PBEsol predicts that SnGe3Si6 (Imm2) has a formation energy of 0.05 eV per atom.
TASK gives trigonal Cr2WO8 (P-3m1, #164) (same cell size and shape as WMo2O8) a density of states within about 0.4 eV of the Fermi level of 0.345 states/eV per atom.
r²SCAN+rVV10 gives Pm-3m YPt3(110) deposited on P6/mmm YGa2(10-11) a work of separation of 4.11 J/m², a shortest distance across of 2.38 Å and a contact potential of 0.85 eV.
r2SCAN gives hexagonal Rh3ErB2 (P6/mmm, #191) a mean Bader charge (Er) of 1.68 e, a mean Bader charge (Rh) of -0.50 e and a mean Bader charge (B) of -0.09 e.
r2SCAN gives orthorhombic Cu5MnSc6 (Immm, #71) a mean Bader charge (Sc) of 1.46 e, a mean Bader charge (Mn) of -0.98 e and a mean Bader charge (Cu) of -1.56 e.
r²SCAN+U, scaled to measurement gives rhombohedral ZnMg4Se5 (R3m, #160) an energy of Mn²⁺'s emission from r2SCAN+U of 2.34 eV.
r²SCAN+U+rVV10 predicts that Rb2NaVBr6 (Fm-3m) has a magnetisation of 0.076 T.
r²SCAN+rVV10 gives a-S-As (18 at.% As, balance S) (remark: a learned potential made the glass) a density of 2.443 g/cm³, a Young's modulus of 10.728 GPa, a mean coordination of 2.173, a mean bond length of 2.168 Å and a formation energy of 0.022 eV/atom.
r²SCAN + spin-orbit coupling gives valence-band holes in orthorhombic bismuth tantalate a Seebeck coefficient at 900 K (doping 1e+18 per cm³) of 794 μV/K, a Seebeck coefficient at 900 K (doping 1e+19 per cm³) of 596 μV/K, a Seebeck coefficient at 900 K (doping 1e+20 per cm³) of 397 μV/K and a Seebeck coefficient at 900 K (doping 1e+21 per cm³) of 200 μV/K.
MACE-MPA-0 (machine-learned potential) predicts that rhombohedral BiPd6As (R-3m, #166) (under uniaxial strain of +1.5% in the [0001] direction) has an energy relative to the unstrained cell of 1.606 meV/atom and a uniaxial stress, positive in tension of 1.968 GPa.
PBEsol gives tetragonal InCuNi2 (I4/mmm, #139) an elastic constant C13 of 148.2 GPa, an elastic constant C33 of 202.7 GPa, an elastic constant C44 of 93.26 GPa, a Drude plasma energy (mean over directions) of 5.984 eV, a Drude plasma energy (in the basal plane) of 5.119 eV and a Drude plasma energy (along c) of 7.417 eV.
SevenNet-0 (machine-learned potential) gives tetragonal Rh2USi2 (I4/mmm, #139) a volume of 16.3 Å³ per atom. Experiment gives it a volume of 16.08 Å³/atom (diffraction).
r2SCAN gives NaBa3NbO6 (R-3c) an energy above hull of 0.0 meV/atom, a cohesive energy of 5.71 eV/atom and a density of 5.68 g/cm³.
r²SCAN+rVV10 gives RbBaAsS4 (P21/m) an energy above hull of 0.0 meV/atom, a cohesive energy of 3.88 eV/atom and a density of 3.48 g/cm³.
r2SCAN gives tetragonal Ga2Fe6C (P4/mmm, #123) a formation energy of -0.01 eV per atom.
r²SCAN+rVV10 gives monoclinic C8H10N16O5 (C2/c, #15) a volume of 9.0 Å³ per atom.